First-principles data

1. LiMg2InTe4 (I-4): r²SCAN+rVV10 ρ_calc 4.29 g/cm³, cohesive energy 3.12 eV atom⁻¹
2. Sr5Fe6O18 (Immm): r2SCAN ρ_calc 5.40 g/cm³, decomposition energy ΔE_d (compound minus competing phases) 71 meV/atom, cohesive energy 5.09 eV atom⁻¹, total DOS at the Fermi energy 0.18 per eV per atom
3. LiCd2SbTe (R3m): r2SCAN ρ_calc 5.18 g/cm³, decomposition energy ΔE_d (compound minus competing phases) 77 meV/atom, cohesive energy 2.15 eV atom⁻¹
4. NaTmS2 (R-3m): HSE06 (remark: 4f levels left out) calculated minimum direct band gap 4.19 eV
5. Zn2SiO4 (zinc silicate) (Pbam): r2SCAN conduction-band effective mass 0.30 m₀
6. W3O6(BO3)2 (P2): r2SCAN net magnetization 0.00 μB/atom
7. Na2H4NiSe2O10 (P-1), -1% isotropic strain within the (100) plane: PBE maximum site-projected spin moment 1.604 μ_B, strain energy 0.746 meV/atom, average in-plane stress (σ_xx + σ_yy)/2 (tensile > 0) -0.815 GPa
8. wurtzite BP (P63mc), +3% uniaxial strain along [0001]: HSE06@PBE calculated energy band gap 1.67 eV; vs experimental value: unstrained BP (F-43m): band gap 2.0 eV (300 K)
9. MgRh6As4 (P-6m2): r2SCAN average volume per atom 15.2 Å³/atom; vs experimental value: volume 15.03 Å³/atom (diffraction)
10. Ag3Pb2Mg2F11 (P-1): r2SCAN decomposition energy ΔE_d (compound minus competing phases) 12 meV/atom
11. C14 VBe2, spin-restricted: r2SCAN bulk modulus K 166 GPa
12. Fe8Zn2C (Cmmm): r2SCAN net magnetization 1.78 μB/atom